Simulation summary

Compound & Symmetry & Case & Theory & Remark & Result & experimental value \\
\hline
Na2BiSbSe4 & P2/m, no. 10 & - & hybrid DFT (HSE06) & - & lowest optical phonon frequency at Γ (imaginary shown as negative) -36.13 1/cm & - \\
B3As2Sb & P3m1, no. 156 & -2.25% biaxial strain in the (10-10) plane & DFT-PBEsol & - & lowest optical phonon frequency at Γ (imaginary shown as negative) 95.52 1/cm; lattice thermal conductivity at 300 K, averaged over x, y and z 331.8 W/m·K; κ_lat ⊥ c at 300 K 403.6 W/m·K; lattice thermal conductivity parallel to c (300 K) 188.1 W/m·K; directionally averaged lattice thermal conductivity at 300 K without isotope scattering 385.7 W/m·K & - \\
AuNCO & Cmcm, no. 63 & - & r2SCAN+D4 & - & lowest optical phonon frequency at Γ (imaginary shown as negative) 25.75 1/cm; average high-frequency dielectric constant 5.377; long-wavelength index of refraction (isotropic average) 2.319 & - \\
wurtzite-stannite Cu2CdSiS4 & - & - & DFT (r2SCAN) & - & lowest optical phonon frequency at Γ (imaginary shown as negative) 51.51 1/cm; average high-frequency dielectric constant 6.728; long-wavelength index of refraction (isotropic average) 2.594 & - \\
C10H6N2O4 & P-1 & at 4.5 GPa & r2SCAN+D3(BJ) & - & lowest optical phonon frequency at Γ (imaginary shown as negative) 71.02 1/cm & - \\
Ta2Nb7 & C2/m & -1% biaxial strain in the (100) plane & PET-MAD-S 1.6 (machine-learned potential) & - & lowest optical phonon frequency at Γ (imaginary shown as negative) 72.70 1/cm & - \\
LuTaSe4 & P2/c, no. 13 & -3% uniaxial strain along [010] & hybrid DFT (HSE06) & - & lowest optical phonon frequency at Γ (imaginary shown as negative) 50.55 1/cm & - \\
Cs2YSbTe4 & P2/m, no. 10 & - & PET-OMat-S (machine-learned potential) & - & lowest optical phonon frequency at Γ (imaginary shown as negative) 34.47 1/cm & - \\
Na2BiInTe4 & P2/m, no. 10 & - & DFT-PBEsol & - & lowest optical phonon frequency at Γ (imaginary shown as negative) 31.80 1/cm & - \\
K2TlTaSe4 & I-42m, no. 121 & on the lattice of Rb2TlTaSe4 & DFT-PBEsol & - & lowest optical phonon frequency at Γ (imaginary shown as negative) 34.49 1/cm; average high-frequency dielectric constant 5.200; long-wavelength index of refraction (isotropic average) 2.280; extraordinary minus ordinary refractive index 0.420 & - \\
ZrMnCoGe & F-43m & - & GAM & - & lowest optical phonon frequency at Γ (imaginary shown as negative) 216.5 1/cm & - \\
BaLuO6I & P312, no. 149 & +1% biaxial strain in the (0001) plane & DFT-PBEsol & - & lowest optical phonon frequency at Γ (imaginary shown as negative) 71.25 1/cm & - \\
cubic perovskite BaCrO3 & Pm-3m & - & DFT (r2SCAN) & not the ground state; doubtful & lowest optical phonon frequency at Γ (imaginary shown as negative) -64.94 1/cm & - \\
TiMo2Sb & Ama2, no. 40 & - & PET-OMat-S (machine-learned potential) & - & lowest optical phonon frequency at Γ (imaginary shown as negative) 111.5 1/cm & - \\
In3Ga2PAs4 & Imm2 & - & DFT-PBEsol & - & lowest optical phonon frequency at Γ (imaginary shown as negative) 42.22 1/cm & - \\
GeSi4 & I-4m2, no. 119 & - & GFN1-xTB (tight binding) & - & lowest optical phonon frequency at Γ (imaginary shown as negative) 73.98 1/cm & - \\
Ti3Zn & Pm-3n, no. 223 & - & PET-OMAD-S (machine-learned potential) & - & lowest optical phonon frequency at Γ (imaginary shown as negative) 143.0 1/cm & - \\
HfVCN & P-6m2, no. 187 & - & PET-MAD-S 1.6 (machine-learned potential) & - & lowest optical phonon frequency at Γ (imaginary shown as negative) 83.07 1/cm & - \\
GaAl2N3 & Imm2, no. 44 & - & DFT (r2SCAN) & - & lowest optical phonon frequency at Γ (imaginary shown as negative) 220.5 1/cm; average high-frequency dielectric constant 4.608; long-wavelength index of refraction (isotropic average) 2.147 & GaAl2N3 (alloy, P63mc): refractive index 2.176 (film, in the basal plane, prism coupling at 632.8 nm) \\
C15 TaV2 & Fd-3m & -1.6% biaxial strain in the (111) plane & HISS & - & lowest optical phonon frequency at Γ (imaginary shown as negative) 98.28 1/cm & - \\
NaGaSe2 & I-42d, no. 122 & - & DFT (r2SCAN) & - & lowest optical phonon frequency at Γ (imaginary shown as negative) 57.69 1/cm; average high-frequency dielectric constant 4.976; long-wavelength index of refraction (isotropic average) 2.231 & - \\
Sr2CN2BrI & Cm, no. 8 & on the lattice of Ba2CN2BrI & DFT-PBEsol & - & lowest optical phonon frequency at Γ (imaginary shown as negative) 49.78 1/cm; average high-frequency dielectric constant 3.361; long-wavelength index of refraction (isotropic average) 1.833 & - \\
CsKGaInCl6 & R3, no. 146 & - & PET-MAD-S 1.6 (machine-learned potential) & - & lowest optical phonon frequency at Γ (imaginary shown as negative) 29.70 1/cm & - \\
TiMoAlN & P-6m2, no. 187 & - & DFT-PBEsol & - & lowest optical phonon frequency at Γ (imaginary shown as negative) 80.50 1/cm; basal-plane resistivity due to electron-phonon scattering at 300 K 34.56 μΩ·cm; phonon-induced electrical resistivity in the c direction at 300 K 186.5 μΩ·cm; λ_ep 0.648; electron mean free path at 300 K 3.440 nm & - \\